CdCl2-type CoCl2 (R-3m): calculated and measured properties

Lattice constant a. Calculations give 3.56 Å with r2SCANh, 3.476 Å with vdW-DF3-opt2, 3.534 Å with r2SCAN+D4, 3.581 Å with PBE0, 3.354 Å with DFT (LDA), 3.525 Å with HSEsol, 3.608 Å with BEEF-vdW, 3.551 Å with DFT-PBE, 3.611 Å with PBE+U, 3.485 Å with optB86b-vdW, 3.548 Å with DFT-r2SCAN, 3.518 Å with r2SCAN+rVV10, 3.478 Å with rev-vdW-DF2 and 3.583 Å with DFT-HSE06. Experiment gives 3.54 Å (CdCl2 type), 3.544 Å (CdCl2 type) and 3.553 Å (CdCl2 type).

Cohesive energy. Calculations give 3.44 eV/atom with DFT-r2SCAN and 3.61 eV/atom with r2SCAN+rVV10. Measurements give 3.47 eV per atom and 3.42 eV per atom (heats of formation).

Néel temperature. Calculations give 36 K with r2SCAN+rVV10 fit to orders, Monte Carlo, 16 K with r2SCAN+U fit to orders, Monte Carlo, 20 K with r2SCAN+U+rVV10 fit to orders, Monte Carlo and 20 K with r2SCAN+U+rVV10. Experiment gives 25 K (hexagonal layer, weighted mean of several measurement methods), 24.9 K (specific heat maximum), 24.7 K (heat capacity) and 24 K.

Density. Calculations give 3.51 g/cm³ with r2SCAN+rVV10, 3.604 g/cm³ with rev-vdW-DF2, 3.25 g/cm³ with r2SCAN+U, 3.453 g/cm³ with rVV10 and 3.44 g/cm³ with r2SCAN+U+rVV10. Experiment gives 3.36 g/cm³ (hexagonal, 298 K) and 3.356 g/cm³ (CdCl2 type).

Bulk modulus. Calculations give 28.35 GPa with r2SCAN+rVV10, 29.14 GPa with rVV10, 28.1 GPa with r2SCAN+U+rVV10, 29.68 GPa with optB88-vdW, 27.32 GPa with rev-vdW-DF2 and 37.59 GPa with DFT (LDA). In the lab it is 22.9 GPa.

Lattice constant c. Calculations give 17.14 Å with rev-vdW-DF2, 18.42 Å with HSEsol, 16.71 Å with DFT (LDA), 18 Å with r2SCAN0, 17.15 Å with optB86b-vdW, 19.8 Å with PBE0, 18.11 Å with BEEF-vdW, 19.95 Å with DFT-PBE, 17.18 Å with r2SCAN+U+rVV10, 17.32 Å with vdW-DF-cx, 17.1 Å with optB88-vdW, 19.8 Å with DFT-HSE06, 17.92 Å with DFT-r2SCAN and 17.05 Å with rVV10. In the lab it is 17.41 Å (CdCl2 type, 298 K), 17.43 Å (CdCl2 type) and 17.39 Å (CdCl2 type).

Band gap. Calculations give 3.43 eV with revPBE+U, 5.02 eV with PBE0, 4.23 eV with HSE06, on the r2SCAN+U+rVV10 structure, 0.35 eV with DFT-PBEsol, 4.17 eV with DFT-HSE06, 3.33 eV with GW (G0W0@r2SCAN), 2.85 eV with PBE+U, 0.18 eV with WC, 0.70 eV with BEEF-vdW, 7.28 eV with CAM-B3LYP, on the r2SCAN+U+rVV10 structure, 0.00 eV with DFT (LDA), 1.46 eV with DFT-r2SCAN, 3.63 eV with mBJ and 0.39 eV with DFT-PBE. Experiment gives 3.35 eV (optical gap, single crystal, charge-transfer absorption edge).

Curie-Weiss temperature. Calculations give 28 K with r2SCAN+U fit to orders, 28 K with r2SCAN+U+rVV10 fit to orders, 51 K with r2SCAN+rVV10 fit to orders and 28 K with r2SCAN+U+rVV10. Experiment gives 38.1 K (CdCl2 type, magnetic susceptibility) and 38 K.

Volume. Calculations give 20.82 Å³/atom with r2SCAN+D4, 19.78 Å³/atom with vdW-DF3-opt2, 18.29 Å³/atom with DFT (LDA), 24.46 Å³/atom with DFT-HSE06, 24.43 Å³/atom with PBE0, 22.09 Å³/atom with r2SCAN0, 22.6 Å³/atom with vdW-DF2, 20.45 Å³/atom with optB88-vdW, 18.39 Å³/atom with vdW-DF-C09, 20.47 Å³/atom with SCAN+rVV10, 21.71 Å³/atom with DFT-r2SCAN, 20.88 Å³/atom with r2SCAN+U+rVV10, 24.25 Å³/atom with DFT-PBE and 20.41 Å³/atom with DFT-PBEsol. In the lab it is 21.09 Å³/atom (diffraction).

Formation energy. Calculations give -1.074 eV/atom with r2SCAN+U, -0.672 eV/atom with DFT (LDA), -0.543 eV/atom with MACE-MPA-0 (a learned potential that was trained on PBE), at its own relaxed structure and not DFT's, -1.284 eV/atom with PBE0, -1.017 eV/atom with PET-OMATPES (a learned potential that was trained on r2SCAN), at its own relaxed structure and not DFT's, -0.802 eV/atom with optB88-vdW, -0.605 eV/atom with DFT-PBEsol, -1.243 eV/atom with r2SCANh, -0.744 eV/atom with BEEF-vdW, with its ensemble's spread, -1.059 eV/atom with PBE+U, -0.899 eV/atom with vdW-DF2, -1.276 eV/atom with DFT-HSE06, -0.919 eV/atom with MS2 and -1.024 eV/atom with DFT-r2SCAN. Measurements give -325.5 kJ/mol, or -1.125 eV/atom (formation enthalpy, CdCl2 type) and -313 kJ/mol, or -1.08 eV/atom (formation enthalpy, CdCl2 type).